DFT results

Formula	Space group	Method	K$_{0}$ [GPa]	observed
Mg$_{4}$PtAu$_{3}$	P4/mmm, no. 123	r²SCAN	101	-
PdPtCuGa	Pmmm	r²SCAN	192	-
BeCd2Zn5Se8	R3m	MACE-MPA-0 (machine-learned potential)	54	-
PdSe$_{6}$Cl$_{2}$	P2$_{1}$/c, no. 14	r²SCAN+rVV10	22	-
BaTa$_{2}$O$_{6}$	C2/m, no. 12	r²SCAN	94	-
Zr6PtSb2	P-62m	r²SCAN	125	-
cubic antiperovskite Mg$_{3}$AsN	-	r²SCAN	95	-
chalcopyrite CuBSe2	I-42d	r²SCAN	98	-
RuSeS	Fdd2, no. 43	r²SCAN	151	-
Hf$_{2}$Nb$_{3}$P$_{2}$	C2/m, no. 12	r²SCAN	178	-
RaIn$_{2}$Br$_{6}$	R3, no. 146	rVV10	10	-
ZrNi4Zn2Ge	P4/mmm	r²SCAN	163	-
Sr$_{2}$Pt$_{2}$Cu	Immm, no. 71	r²SCAN	77	-
TiNbSi$_{2}$As$_{2}$	P4mm, no. 99	HSE06	157	-
cubic CaSiF₆	Fm3̄m	PBEsol	69	-
SrMgSi$_{2}$	Pnma, no. 62	r²SCAN	57	-
θ-CuAl2	I4/mcm	PET-OMat, Reuss's bound at 300 K, on a structure that the potential relaxed and DFT didn't	91	bulk modulus = 117 GPa (powder, equation of state fit)
Ti$_{2}$PtAu	P4/mmm, no. 123	r²SCAN	176	-
Cd$_{2}$ZnSeTe$_{2}$	I$\bar{4}$m2, no. 119	Stillinger-Weber (force field)	49	-
Zn3GaAl4	R-3m	r²SCAN	86	-
Sr$_{3}$FeN$_{3}$	P6$_{3}$/m, no. 176	r²SCAN	61	-
AgHg$_{2}$InSeS$_{3}$	Cm, no. 8	PET-MAD-S 1.6 (machine-learned potential)	47	-
Y$_{2}$CF$_{2}$	P6$_{3}$mc, no. 186	r²SCAN	101	-
BaCaCu	P4/nmm	HSE06	19	-